formula & symmetry & system & theory & remark & result & measured \\
\hline
Sr$_2$YRh$_4$Sb$_3$ & P-4m2, No. 115 & - & r2SCAN & - & interband contribution to ε$_2$ at 3 eV 12; interband contribution to ε$_2$ at 5 eV 6.5 & - \\
Ca$_4$Pt & Pm-3m, No. 221 & - & HSE06 & - & lowest optical-branch frequency at the BZ center (negative for an imaginary mode) 54.42 cm-1 & - \\
TiSnO4 & I41md & Sb on Sn's site, in the growth that favours it most & r2SCAN with HSE06 band edges & - & formation energy in the +1 charge state with the Fermi level at the valence band maximum -3.00 eV; formation energy in the -1 charge state with the Fermi level at the valence band maximum 3.55 eV & - \\
V$_6$Fe$_5$Ru & Immm, No. 71 & - & r2SCAN & - & magnetization M 0.40 μ_B/atom & - \\
WTeCl9 & P-1 & - & r2SCAN+U+rVV10 & - & onset of opposite-spin states below the top of the valence band 0.99 eV; onset of opposite-spin states above the bottom of the conduction band 0.51 eV & - \\
La2SnS5 & Pbam & (010) surface, ending in S over La, from the bulk band edges & HSE06 & - & surface electron affinity (EA) 3.99 eV & - \\
Ga$_4$B$_2$As$_3$Sb$_3$ & P3m1, No. 156 & - & optB88-vdW & doubtful: it includes the strain energy of another functional's geometry & E$_{form}$ 0.18 eV atom⁻¹ & - \\
InAlS2 & Pnma & - & PBEsol & doubtful & ε$_s$ 21.7 & - \\
Sn$_2$(PO$_4$)Cl & Ama2, No. 40 & - & r2SCAN & - & C$_{11}$ 39.4 GPa; C$_{12}$ 22.1 GPa; C$_{13}$ 16.3 GPa; C$_{22}$ 105 GPa; C$_{23}$ 26.2 GPa; C$_{33}$ 64.7 GPa & - \\
BaV$_2$O$_5$(SeO$_3$) & Pnma, No. 62 & - & HSE06 & - & theoretical E$_g$ (direct) 3.36 eV & band gap 2.13 eV (powder, UV-vis diffuse reflectance) \\
SmB2C2 & #127 & - & r2SCAN & - & g(E$_F$) 0.18 per eV per atom & - \\
Ag$_3$PSe$_4$ & I-42m, No. 121 & - & HSE06 & - & theoretical E$_g$ (direct) 1.38 eV; bandgap calculated with spin–orbit coupling (SOC) 1.27 eV & - \\